Calculated properties

* FeSrAsO (space group Imm2, No. 44): DFT-r2SCAN average volume per atom 18 Å³/atom
* TaNpNa2N4 (space group P2/m, No. 10): DFT-r2SCAN average volume per atom 13 Å³/atom
* rock-salt MgSe (space group Fm-3m): DFT-PBEsol average volume per atom 20 Å³/atom
* Zn2Ge2PAs3 (space group C2, No. 5): DFT-r2SCAN average volume per atom 22 Å³/atom
* ordered Sn0.875Ge0.125 (space group Cm, No. 8): PET-OMat-S (machine-learned potential) average volume per atom 35 Å³/atom
* pyrite-type rhodium ditelluride: DFT-r2SCAN average volume per atom 23 Å³/atom; vs observed: volume = 22.27 Å³/atom (diffraction)
* Rb3La2PuO6 (space group C2/m): DFT-r2SCAN average volume per atom 19 Å³/atom
* CdAg2GeO4 (space group I-4, No. 82): DFT-r2SCAN average volume per atom 14 Å³/atom
* GaAlIn2Zr4 (space group Cmmm, No. 65): PET-OMat-S (machine-learned potential) average volume per atom 21 Å³/atom
* NbO(PO4) (space group P4/nmm): DFT-HSE06 average volume per atom 12 Å³/atom; vs observed: NbO(PO4) (P4/n): volume = 11.97 Å³/atom (diffraction)
* Sn3P4 (space group P-43m, No. 215), external pressure of 2 GPa: DFT-r2SCAN average volume per atom 24 Å³/atom
* CuPtRh6 (space group C2/m, No. 12): DFT-r2SCAN average volume per atom 14 Å³/atom
* AlNi9Zr2 (space group P4/mmm, No. 123): DFT-r2SCAN average volume per atom 12 Å³/atom
* ZnRu6Fe (space group P4/mmm, No. 123): MACE-MPA-0 (machine-learned potential) average volume per atom 14 Å³/atom
* Cu5Ca2N3 (space group Pmm2, No. 25): DFT-r2SCAN average volume per atom 13 Å³/atom
* HoRh (space group Pm-3m): DFT-r2SCAN average volume per atom 19 Å³/atom; vs observed: volume = 19.26 Å³/atom (diffraction)
* W2Mo9 (space group C2/m): DFT-r2SCAN average volume per atom 16 Å³/atom
* Sr21La6O26 (space group Immm): DFT-r2SCAN average volume per atom 18 Å³/atom
* Ni7V2 (space group C2/m, No. 12): DFT-r2SCAN average volume per atom 11 Å³/atom
* AlIn2PSb2 (space group Cm, No. 8), external pressure of 4 GPa: DFT (LDA) average volume per atom 27 Å³/atom
* CuAu-ordered copper indium telluride (space group P-4m2, No. 115): r²SCAN+rVV10 average volume per atom 30 Å³/atom; vs observed: CuInTe2 (I-42d): volume = 29.33 Å³/atom (diffraction)
* CsHO (space group Cmc2_1, No. 36), under biaxial strain of +1.5% in the (001) plane: DFT-HSE06 average volume per atom 20 Å³/atom
* Zn2Cd4STe5 (space group P3m1, No. 156): DFT-r2SCAN average volume per atom 31 Å³/atom
* C2H6Hg (space group P2_1/c, No. 14): rVV10 average volume per atom 11 Å³/atom